| formula | unit-cell volume [Å³], measured |
|---|---|
| TlBF4 (Pnma, 24 atoms per cell, diffraction) | 388 |
| Gd3Fe5O12 (garnet, Ia-3d, 160 atoms per cell, 298 K) | 1943 |
| AgGaS2 (I-42d, 16 atoms per cell, single crystal, 298 K, X-ray diffraction) | 342.5 |
| Sr2MnMoO6 ((NH4)3FeF6 type, Fm-3m, Z = 4) | 508.2 |
| EuBa2NbO6 (Fm-3m, 40 atoms per cell) | 605.5 |
| LiZn (Fd-3m, 16 atoms per cell, diffraction) | 239.4 |
| CoSi (FeSi type (B20), P213, Z = 4) | 87.68 |
| Tc3P (tetragonal, I-4, Z = 8) | 433.6 |
| MnCN10H6 (P21/c, Z = 4, 260 K, diffraction) | 808.5 |
| Mg2Si (cF12, Fm-3m, Z = 4) | 256 |
| Rb2NaCrF6 (cubic elpasolite, Fm-3m, Z = 4) | 596.5 |
| C10H14N8NiO2 (C2/m, Z = 2, 193 K, diffraction) | 729.3 |
| BaCo2As2 (ThCr2Si2-type body-centered tetragonal, I4/mmm, 10 atoms per cell, 300 K, powder XRD) | 197.6 |
| KLiSe (P4/nmm, 6 atoms per cell, diffraction) | 147.7 |
| Sr3(PO4)2 (palmierite, R-3m, hexagonal axes, 39 atoms per cell) | 497.4 |
| ScRhGe (Pnma, 12 atoms per cell, powder XRD) | 197.3 |